Calculated properties

formula	symmetry	system	method	bulk modulus [GPa]	experiment
KNH2SO3	Pbcm	-	r2SCAN	26	-
NbPd7	Fm-3m	at 3 GPa	GFN1-xTB (tight binding)	156	-
CuAuB₂S₄	P1	-	PET-OMat-S (machine-learned potential)	54	-
Fe2As	P4/nmm	-	vdW-DF3-opt2	156	bulk modulus = 168.6 GPa (high-pressure synchrotron X-ray diffraction)
Mn₄Al₅Si₃	P4mm	-	r2SCAN+rVV10	161	-
Ba2CaOsO6	Fm-3m	-	PBEsol	124	-
PtAs2	Pa-3	-	OFR2	152	bulk modulus = 224 GPa (cubic pyrite, powder, synchrotron X-ray diffraction in diamond anvil cell)
YTiNbO₆	P2₁/c	-	r2SCAN	165	-